[r²SCAN+rVV10] Immm Rb2PtS2(011) on Fm-3m NaCl(100), fit 3: interface separation energy = 0.270 J m-2, minimum distance across the interface d_min = 2.98 Å, interface dipole = -0.861 eV
[r2SCAN] potassium dichromate (K₂Cr₂O₇) (P1̄): E_above_hull = 0.0 meV atom⁻¹, energy of cohesion = 4.63 eV/atom, ρ_calc = 2.71 g/cm³ [experiment: cohesive energy = 4777.4 kJ/mol (298 K), density = 2.67 g/cm³ (triclinic)]
[r2SCAN] La₂Cu₅Ga (Cmcm): resistivity–mean free path product along the worst axis = 25.8 ×10⁻¹⁶ Ω m²
[r²SCAN+rVV10] BaBAsS₄ (Pnma): B/G = 2.29, longitudinal sound velocity vL = 3.87 km/s, transverse sound velocity = 2.03 km/s, average sound velocity = 2.27 km/s, Debye temperature θD = 233 K, minimum lattice thermal conductivity = 0.52 W m⁻¹ K⁻¹
[HSE06] Cs₂NaNpF₆ (Fm3̄m): calculated bandgap = 2.92 eV
[r2SCAN] ordered RhGa₀.₂Al₀.₈ (P4/mmm): bulk modulus K = 216 GPa
[r²SCAN+rVV10] SnTe (100) [Fm3̄m]/AlN (101̄0) [P6₃mc] interface: interface separation energy = 1.02 J m-2, minimum distance across the interface d_min = 2.24 Å, interface dipole = 0.0165 eV
[r²SCAN+U] Cu₂MnSbO₄ (P3̄m1): Drude plasma frequency = 1.40 eV, rms Fermi velocity ⟨v_F²⟩^(1/2) = 1.89 ×10⁵ m/s, product of resistivity and mean free path = 55.4 ×10⁻¹⁶ Ω m², minimum plasma frequency = 0.45 eV, largest intraband plasma frequency = 1.68 eV, ρλ product along the best axis = 39.9 ×10⁻¹⁶ Ω m²
[r2SCAN] YPt4Ga6 (P-6m2): E_form = -0.81 eV/atom
[r2SCAN] MnRu₄Al₃ (P4/mmm) (remark: metallic, and in good metals electrons carry most of the heat): B/G = 1.71, longitudinal sound velocity vL = 6.81 km/s, transverse sound velocity = 3.90 km/s, average sound velocity = 4.34 km/s, Debye temperature θD = 547 K, minimum lattice thermal conductivity = 1.5 W m⁻¹ K⁻¹
[r2SCAN] Rb₂CaSnO₄ (I4̄): electron effective mass for density of states calculations = 0.45 m0, effective DOS Nc (T = 300 K) = 7.6e+18 cm⁻³, energy separation between the two lowest conduction bands = 3.41 eV, hole effective mass = 6.4 m0, hole density-of-states effective mass = 10 m0, 300 K effective density of valence-band states NV = 8.5e+20 cm⁻³
[r2SCAN] Pt3In2Sn2 (C2/m): elastic constant C44 = 48.7 GPa, elastic constant C55 = 32.0 GPa, elastic constant C66 = 35.0 GPa, elastic constant C15 = -26.6 GPa, elastic constant C25 = 3.3 GPa, elastic constant C35 = -19.7 GPa
[r²SCAN+rVV10 shifted to the HSE06 gap] NaGaSeS (Cc): principal refractive index at 589 nm (axis inclined 17° to c) = 2.24, n(589 nm) at 26° from the a axis = 2.35, index of refraction for b-polarized light (589 nm) = 2.38
[r²SCAN+rVV10] C₁₂H₁₆Cl₄N₂Pd (C2/m): minimum nitrogen–hydrogen bond distance d_min = 1.03 Å, minimum hydrogen–carbon bond distance d_min = 1.08 Å, first-neighbor distance r(C–C) = 1.37 Å, minimum palladium–chlorine bond distance d_min = 2.32 Å
[PBEsol] WRu₃C₄ (R3m): average volume per atom = 11.3 A^3/atom
[r2SCAN] pyrite platinum pernitride: first-neighbor distance r(N–N) = 1.42 Å, minimum platinum–nitrogen bond distance d_min = 2.08 Å
[r2SCAN] HgCd₂O₃ (Imm2): Hg 5d contribution to N(EF) in states per eV per Hg atom = 0.008, Cd 4d contribution to N(EF) in states per eV per Cd atom = 0.004, O 2p contribution to N(EF) in states per eV per O atom = 0.025
[r2SCAN] Ti₂RuGe₂ (P4/mbm): average volume per atom = 15.4 A^3/atom
[r2SCAN] Sr3IrZn (Pmmn): average volume per atom = 32.0 A^3/atom
[r2SCAN] Hf₃V₈W (P3m1): first-neighbor distance r(V–V) = 2.49 Å, minimum vanadium–tungsten bond distance d_min = 2.87 Å, minimum hafnium–vanadium bond distance d_min = 2.88 Å
[r²SCAN+U] Rb2Cu(CO3)2 (Fdd2): E_above_hull = 0.0 meV atom⁻¹, ρ_calc = 3.46 g/cm³
[r2SCAN] Mo₂Co₃Ir₃ (Amm2): resistivity–mean free path product along the worst axis = 24.1 ×10⁻¹⁶ Ω m²
[r²SCAN with HSE06 band edges] Li7TaO6 (R3), Cl on O's site, site 9b at 0.06 0.35 0.93 (remark: further charges may be stable): emission linewidth at 300 K for hole capture by the 0 charge state = 0.75 eV
[HSE06] TbErAg₂Se₄ (Cmm2), Zr_{Tb} center (remark: further charges may be stable; 4f levels left out): (1+/0) charge transition level above the VBM = 1.17 eV, (1+/0) charge transition level below the CBM = 0.65 eV
[r²SCAN+rVV10] C (111) [Fd3̄m]/MgMoN₂ (0001) [P6₃/mmc] interface: minimum distance across the interface d_min = 2.11 Å
[r²SCAN+D3(BJ)] germanium tetrabromide (GeBr₄) (I4̄2m): average volume per atom = 34.6 A^3/atom [experiment: GeBr4 (P21/c): volume = 34.68 Å³/atom (93 K, diffraction)]
[r²SCAN+rVV10] Mo(S₁₋ₓSeₓ)₂ (x = 0.1145) (R3m), substitutionally disordered alloy: E_form = -0.96 eV/atom
[PBEsol+SOC] Ta₈W (I4/mmm): ωp = 7.0 eV, vF,rms = 0.54 ×10⁶ m/s, ω_log = 13 meV, Allen–Dynes root-mean-square phonon frequency ω2 = 15 meV, electron-phonon coupling constant λ times mean square phonon energy = 160 meV², phonon energy at which the cumulative electron-phonon coupling λ(ω) reaches half its total = 14 meV
[r2SCAN] Zn3Ga (P21/m): E_form = 0.05 eV/atom
[SevenNet-l3i5 (machine-learned potential)] Sc4FeCo3 (P4/mmm): E_form = -0.34 eV/atom
[r²SCAN with HSE06 band edges] ordered Cd₀.₅Zn₀.₅GeP₂ (I4̄), Li_{Cd} center: (0/1-) charge transition level above the VBM = 0.03 eV, (0/1-) charge transition level below the CBM = 1.82 eV
[r²SCAN+rVV10] Ba₄N₂HCl (R3̄m): electron effective mass m* = 0.74 m0